Within r2SCAN+rVV10, cuprite cuprous oxide (110)/perovskite lanthanum lutetium oxide (001) is found to have a shortest film–substrate distance of 1.80 angstrom.

The Cd vacancy (V_Cd) in rubidium cadmium chloride [No. 62] was studied in r2SCAN+rVV10 with HSE06 band edges, where its PL band width W(300 K) for electron capture by the -1 state equals 0.69 eV.

Mg₂Ru₅B₄ [No. 55] was studied in r²SCAN, where its mean atomic volume equals 11.2 Å^3/atom. Measurements on it find a volume of 11.25 Å³/atom (diffraction).

Within r2SCAN+U, BaLa3Cr3TiO12 [Pmmm] is found to have a total magnetic moment per atom of 0.00 μB/atom.

Sc substituting for Ir in IrO2 [P42/mnm] (1 in 8) was studied in r²SCAN, where its length of lattice vector a equals 4.523 angstrom, its unit-cell edge length c equals 3.162 angstrom, its doped-site bond distance d_avg, averaged over the 6 nearest neighbours equals 2.049 angstrom and its volume change per atom equals 1.564 %.

Rb₃SnBiSb₂ [No. 8] was studied in r2SCAN+rVV10, where its D(EF) equals 0.029 per eV per atom.

Zr₄N₃Cl₂ [No. 164] was studied in r2SCAN+D4, where its modulus of rigidity (G) equals 46 GPa and its Young's modulus equals 116 GPa.

Within r²SCAN, BaMgH₄ [No. 63] is found to have a heat of formation of -0.50 eV atom⁻¹.